{"formula": "Ce4Mn4SiGe3", "sg": "I4mm", "case": "20 GPa", "xc": "SG4", "volume [Å³/atom]": 15.9}
{"formula": "Mg2Ag2Au3", "sg": "C2/m", "xc": "r2SCAN", "volume [Å³/atom]": 17.5}
{"formula": "Sr2AgPdAu8", "sg": "P-6m2", "xc": "MACE-MPA-0 (machine-learned potential)", "volume [Å³/atom]": 21.8}
{"formula": "CsCl3", "sg": "Pnma", "xc": "r²SCAN+rVV10", "volume [Å³/atom]": 32.6}
{"formula": "K2RuF5", "sg": "C2/m", "xc": "r2SCAN", "volume [Å³/atom]": 15.4}
{"formula": "Pb3SnSe4", "sg": "R-3m", "case": "-2% isotropic strain within the (0001) plane", "xc": "GFN1-xTB (tight binding)", "volume [Å³/atom]": 24.7}
{"formula": "ThVN2", "sg": "Pnma", "xc": "r2SCAN", "volume [Å³/atom]": 13.1}
{"formula": "In3P2Sb", "sg": "P31m", "xc": "PBEsol", "volume [Å³/atom]": 28.2}
{"formula": "PtSn3Se2S6", "sg": "P-3m1", "xc": "HSE06+D3", "volume [Å³/atom]": 21.1}
{"formula": "L12 MnNi3", "sg": "Pm-3m", "case": "+1.6% biaxial strain in the (001) plane", "xc": "optB88-vdW", "volume [Å³/atom]": 11.4, "lab value": "unstrained MnNi3 (Pm-3m): volume = 11.60 Å³/atom (diffraction)"}
{"formula": "WS4", "sg": "Ama2", "xc": "r²SCAN+rVV10", "volume [Å³/atom]": 29.3}
{"formula": "Pd2CuSn", "sg": "Fm-3m", "case": "at 4 GPa", "xc": "HSE06", "volume [Å³/atom]": 15.1}